Computed values

When MnSiF<sub>6</sub> in P312, #149 is calculated with r2SCAN+U, the ρ is 3.62 g/cc. We ran r2SCAN+rVV10, for the best-conducting or the mean polarisation on Na<sub>7</sub>InS<sub>3</sub> in P-3m1, #164 and found that its energy ħω_pl of the lowest plasma resonance (highest-conductivity or mean polarisation) is 1.05 eV. When WTiSi<sub>2</sub>(010) in P-6m2, #187 (5.9 Å film) is calculated with r2SCAN (remark: doubtful: it includes the strain energy of another functional's geometry), the surface energy per unit area is 2.11 J m⁻². We ran PBEsol on BaZn<sub>2</sub>Si<sub>2</sub> in I4/mmm, #139 and found that its ρ is 5.453 g/cc, its average nearest-neighbour interatomic distance is 2.665 Å, its unit-cell parameter a is 4.441 Å, its cell length c is 10.01 Å and its mean distance between the zinc site and the 4 closest atoms is 2.570 Å. Experiment gives BaZn2Si2 (I4/mmm) a = 4.5, c = 10.2 Å.